{"formula": "Nb2 O5 Ta1", "sg": "P1, No. 1", "xc": "r²SCAN", "V/N [Å³ per atom]": 13}
{"formula": "SrCa2TeO6", "sg": "R-3", "case": "F substituting for O, 1 in 18", "xc": "DD-r2SCANH", "remark": "doubtful", "calculated max. energy gap near EF [eV]": 3.237}
{"formula": "Li4 Mn1 O6 Sb1", "sg": "C2, No. 5", "xc": "r2SCAN+U", "me* (4° from [100]) [m_0]": 6.9, "electron effective mass at 4° from the normal to the ab plane [m_0]": 10, "electron effective mass along [010] [m_0]": 12}
{"formula": "Te1 Ti2 Zr1", "sg": "Cmcm, No. 63", "xc": "r²SCAN", "L* (CIELAB colour)": 77, "colour parameter a*": 0.00, "b*": 1, "CIE 1976 a,b chroma": 1}
{"formula": "K2NiF4-type Ca2SiO4", "case": "Li substitutional on Ca (Li_{Ca})", "xc": "r2SCAN with HSE06 band edges", "remark": "further charges may be stable", "PL band width W(300 K) for electron capture by the 0 state [eV]": 0.72}
{"formula": "Co1 F4 K2", "sg": "C2/m, No. 12", "xc": "r2SCAN+U", "antiferromagnetic ordering temperature [K]": 57, "TMF [K]": 138, "Weiss temperature [K]": -143, "magnon band width [meV]": 24, "max. magnon speed [km/s]": 10, "minimum magnon velocity v_min [km/s]": 0.28, "measured": "Co1 F4 K2 (I4/mmm): Néel temperature 107 K (by magnetic measurements)"}
{"formula": "Ba2 S2 Se2 Ti1", "sg": "I4/mmm, No. 139", "xc": "r2SCAN + SOC", "remark": "The undoped crystal's own electrons and holes change the coefficient by 10 μV/K or more up to 10²⁰ per cm³ at 300 K, up to 10²⁰ at 600 K and up to 10²¹ at 900 K, and the second set's often at heavier doping and lower temperature too. Those values, of which some even have their sign reversed, hang on the overlap, and on giving electrons and holes the same relaxation time. r2SCAN can close a real gap. HSE06 gives these bands a gap of 0.36 eV", "undoped Seebeck coefficient at 300 K [μV/K]": -67, "undoped Seebeck coefficient at 600 K [μV/K]": -48, "undoped Seebeck coefficient at 900 K [μV/K]": -37}
{"formula": "Ge2ICl3", "sg": "C2/m", "xc": "r2SCAN+rVV10", "average Ge Bader charge [e]": 1.06, "average I Bader charge [e]": -0.34, "average Cl Bader charge [e]": -0.59}
{"formula": "Ta(110)/ScN(001) (rock salt type)", "xc": "r2SCAN+rVV10 with HSE06 band edges", "electron Schottky barrier [eV]": -0.50}
{"formula": "B8 MgTe", "xc": "r2SCAN+rVV10", "root-mean-square displacement of Mg along one axis at 298 K [Å]": 0.123, "root-mean-square displacement of Te along one axis at 298 K [Å]": 0.098}
{"formula": "SnGe3Te4", "sg": "Pm", "case": "neutral Te-on-Ge antisite (site 2 of 3), 32-atom cell, from the pure elements", "xc": "SevenNet-l3i5 (machine-learned potential)", "remark": "doubtful: it includes the strain energy of another functional's geometry", "formation energy E_f [eV]": 0.6}
{"formula": "orthorhombic MoO3(100)/TiSi2-type RuAl2(001) heterojunction", "xc": "r2SCAN+rVV10 with HSE06 band edges", "VBO (MoO3 relative to RuAl2) [eV]": -3.40, "CBO (MoO3 relative to RuAl2) [eV]": -0.79}